First-principles data

N on Te's site in CdZnTe2 (I-42d) (in the growth that favours it most) was studied in r2SCAN+rVV10 with HSE06 band edges, where its ΔH_f (E_F = E_VBM + E_g/2) equals 2.21 eV.
Within r2SCAN+rVV10 with HSE06 band edges, Fm-3m HfN(100) on I-42d CuAlS2(101) (remark: this method failed a lab check: a barrier's change between two metals on one substrate) is found to have an n-type SBH of 1.99 eV and a p-type SBH of 1.15 eV.
monoclinic Cl6KMo (Cm) was studied in r2SCAN+U+rVV10, where its shortest Mo–Cl bond length equals 2.29 Å and its shortest K–Cl bond length equals 3.31 Å.
rhombohedral S2Sb2Se (R-3m) (at 1 GPa) was studied in LDA, where its calculated band gap equals 0.00 eV. As measured, S2Sb2Se (alloy, Pnma) has a band gap of 1.42 eV (film, optical transmission).
Cr on Cu's site in AgCuCdGeSe4 (I-4) (in the growth that favours it most) was studied in r2SCAN+rVV10 with HSE06 band edges (remark: further charges may be stable), where its defect formation energy ΔH_D,q (q = +3, E_F = E_V) equals 1.80 eV, its defect formation energy ΔH_D,q (q = +1, E_F = E_V) equals 0.82 eV, its defect formation energy ΔH_D,q (q = 0, E_F = E_V) equals 1.58 eV and its defect formation energy ΔH_D,q (q = -1, E_F = E_V) equals 3.31 eV.
Within r²SCAN, orthorhombic BGaIn4P6 (C222) is found to have a lowest zone-centre optic mode frequency (negative when imaginary) of 65.03 cm^-1, a κ_l,avg (300 K) of 19.21 W/(m K) and an isotropic average of the lattice thermal conductivity tensor at 300 K in the absence of isotopic disorder of 19.35 W/(m K).
Within r²SCAN, orthorhombic IrLaZn2 (Cmcm) is found to have a spectral extent of optical hyperbolicity of 0.00 eV and a mean imaginary part of the interband dielectric function from 800 to 2500 nm of 30.
Zr2Rh4Pt2B (I4/mmm) was studied in r²SCAN, where its reflectivity for light of wavelength 450 nm equals 57 %, its reflectivity for light of wavelength 550 nm equals 51 %, its reflectivity for light of wavelength 633 nm equals 51 % and its reflectivity for light of wavelength 650 nm equals 52 %.